Calculated properties

Ti$_2$FeSb (P2$_1$/m) by r²SCAN => density of states at the Fermi energy 0.53 per eV per atom
Cs$_2$HgSn$_3$Se$_8$ (P2$_1$2$_1$2$_1$) by RPBE (remark: it relaxed far from the starting structure) => mean atomic volume 44 Å3/atom [measured: volume 33.20 Å³/atom (293 K, diffraction)]
KZnSb (P63/mmc) by r2SCAN+rVV10 and r2SCAN => electron polaron coupling constant α 0.291, stabilisation energy of the electron polaron 5.6 meV, electron effective mass including polaronic renormalisation 0.094 m_e, hole polaron coupling constant (Froehlich alpha) 0.502, binding energy E$_{pol}$ of a hole polaron 9.6 meV
B$_2$PAs (P$\bar{4}$m2) by GFN1-xTB (tight binding) => calculated bandgap 1.6 eV
27R-silicon carbide by r²SCAN => r2SCAN phonon thermal conductivity in the a direction at 300 K from Boltzmann transport theory 398.34 W m-1 K-1, component of the lattice thermal conductivity tensor along b at 300 K (DFT-r2SCAN, BTE) 398.34 W m-1 K-1, c-axis lattice thermal conductivity at 300 K from the Boltzmann transport equation with r2SCAN 313.68 W m-1 K-1, cutoff MFP giving half of the total lattice thermal conductivity at 300 K by the BTE with the r2SCAN meta-GGA 693.3 nm, isotropic average of the lattice thermal conductivity tensor at 300 K without isotopic disorder (phonon Boltzmann equation, r2SCAN meta-GGA) 417.62 W m-1 K-1, four-phonon contribution to the total scattering rate of heat-carrying phonons at 300 K (BTE, r2SCAN) 1.2 % [measured: SiC (4H, P63mc): thermal conductivity 345 W/(m K) (single crystal, along c, 300 K, semi-insulating); SiC (hexagonal α, P63mc): thermal conductivity 490 W/(m K) (single crystal, in the basal plane, 298 K)]
Ce$_{15}$B$_8$N$_{25}$ (R$\bar{3}$c) by HSE06 => mean atomic volume 13 Å3/atom [measured: volume 13.38 Å³/atom (diffraction)]
Rb$_8$In$_{11}$ (R$\bar{3}$c) by r²SCAN => Fermi-level DOS projected onto In 5s orbitals (per eV per In atom) 0.028, Fermi-level DOS projected onto In 5p orbitals (per eV per In atom) 0.27
HfRuAl2 (F-43m) by r²SCAN => mean atomic volume 16 Å3/atom
CuAuGa$_2$S$_4$ (I$\bar{4}$) by r²SCAN => mean Bader atomic volume of copper 13.9 Å³, mean Bader atomic volume of gold 24.2 Å³, mean Bader atomic volume of gallium 12.5 Å³, mean Bader atomic volume of sulfur 23.9 Å³
MnPO4·H2O (C2/c), (111) surface, ending in O over O by r2SCAN+U => O surface-atom displacement along the outward normal, referenced to the slab center -0.07 Å
C10H10N4O4S2 (P21/c) by r2SCAN+rVV10 shifted to the HSE06 gap => long-wavelength limit of the optical refractive index n$_∞$ 1.90, electronic dielectric constant 3.62, 589 nm refractive index 1.98, Δn(λ → ∞) 0.248, optical birefringence at 589 nm 0.268, ν$_d$ 14
K$_4$Mn$_2$O$_7$ (C2/m) by r2SCAN+U => E$_{hull}$ 39 meV/atom, crystallographic density D$_x$ 2.87 g/cm3